Calculated properties

| formula | space group | system | method | remark | result | experiment |
|---|---|---|---|---|---|---|
| C11H12O5S | P-1, triclinic | - | r²SCAN+rVV10 | - | calculated E_g^dir 3.13 eV | - |
| Ca1 F6 Ru1 | R-3, rhombohedral | - | HSE06 hybrid DFT | - | calculated E_g^dir 2.53 eV | - |
| Ba1 O6 Te2 | Cmcm, orthorhombic | - | HSE06 hybrid DFT | - | calculated E_g^dir 4.03 eV; calculated band-gap energy (incl. SOC) 3.39 eV | - |
| Ba2SrNbO6 | C2/m | - | HSE06 hybrid DFT | - | calculated E_g^dir 0.41 eV | - |
| Cl1 F6 Na3 Sn2 | R-3c, rhombohedral | at the r²SCAN equilibrium geometry | HSE06 with spin-orbit coupling | - | calculated E_g^dir 4.45 eV | - |
| pyrochlore lanthanum cerate | - | - | HSE06 hybrid DFT | - | calculated E_g^dir 4.03 eV | - |
| Ba5 O14 Sc6 | Cmc21, orthorhombic | - | HSE06 hybrid DFT | - | calculated E_g^dir 5.06 eV; calculated band-gap energy (incl. SOC) 5.05 eV | - |
| Ca1 F2 N2 S2 Sr1 Zr2 | Pmm2, orthorhombic | - | HSE06 hybrid DFT | - | calculated E_g^dir 2.90 eV; calculated band-gap energy (incl. SOC) 2.90 eV | - |
| Br1 Hg1 Li1 S1 | Pmma, orthorhombic | - | HSE06 hybrid DFT | - | calculated E_g^dir 3.78 eV; calculated band-gap energy (incl. SOC) 3.71 eV; calculated minimum direct band gap with spin-orbit coupling 3.71 eV | - |
| stillwellite-type barium borophosphate | - | - | HSE06 hybrid DFT | - | calculated E_g^dir 7.53 eV; calculated band-gap energy (incl. SOC) 7.53 eV | - |
| F1 O5 Pb1 Se1 V1 | Pbca, orthorhombic | - | vdW-DF-cx | - | calculated E_g^dir 2.68 eV | - |
| Al2 Ba1 O8 Ti2 | P-3, trigonal | - | HSE06 hybrid DFT | - | calculated E_g^dir 6.59 eV; calculated band-gap energy (incl. SOC) 6.57 eV | - |
| Tl5Te2I | I4/mcm | - | HSE06 hybrid DFT | - | calculated E_g^dir 0.71 eV | - |
| calcium-ferrite-type CaGa2O4 | Pnma | - | HSE06 hybrid DFT | - | calculated E_g^dir 5.18 eV; calculated band-gap energy (incl. SOC) 5.08 eV | - |
| Mn1 O6 Sc1 W1 | P42nm, tetragonal | - | HSE06 hybrid DFT | - | calculated E_g^dir 2.79 eV; calculated band-gap energy (incl. SOC) 2.75 eV | - |
| O6 S1 Zr1 | Pnma, orthorhombic | - | HSE06 hybrid DFT | - | calculated E_g^dir 4.17 eV; calculated band-gap energy (incl. SOC) 4.18 eV | - |
| Bi1 Br8 Na1 Sn2 | P2/m, monoclinic | - | HSE06 hybrid DFT | - | calculated E_g^dir 2.76 eV; calculated band-gap energy (incl. SOC) 1.73 eV; calculated minimum direct band gap with spin-orbit coupling 1.99 eV | - |
| Ga1 O1 P1 Sr1 | P63mc, hexagonal | - | HSE06 hybrid DFT | - | calculated E_g^dir 2.87 eV; calculated band-gap energy (incl. SOC) 2.78 eV | - |
| Ba3 O1 Se2 | C2/c, monoclinic | - | HSE06 hybrid DFT | - | calculated E_g^dir 3.56 eV; calculated band-gap energy (incl. SOC) 3.49 eV | - |
| GaSbSe | Pm | - | HSE06 hybrid DFT | - | calculated E_g^dir 1.37 eV | - |
| Bi1 Br6 Dy1 | C2, monoclinic | - | HSE06 hybrid DFT | 4f levels left out | calculated E_g^dir 4.44 eV | - |
| Ba1 F12 V2 | Fd-3, cubic | - | HSE06 hybrid DFT | - | calculated E_g^dir 5.31 eV; crystallographic density D_x 1.42 g/cm^3; energy relative to the most stable decomposition products 34 meV atom⁻¹ | - |
| Br1 Cl2 Si1 | C2/m, monoclinic | - | HSE06 hybrid DFT | - | calculated E_g^dir 6.00 eV; crystallographic density D_x 1.80 g/cm^3; energy relative to the most stable decomposition products 16 meV atom⁻¹ | - |
| B1 H1 O4 Zn2 | P21, monoclinic | - | HSE06 hybrid DFT | - | calculated E_g^dir 5.17 eV; calculated band-gap energy (incl. SOC) 4.98 eV | band gap 5.33 eV (powder, 295 K, diffuse reflectance) |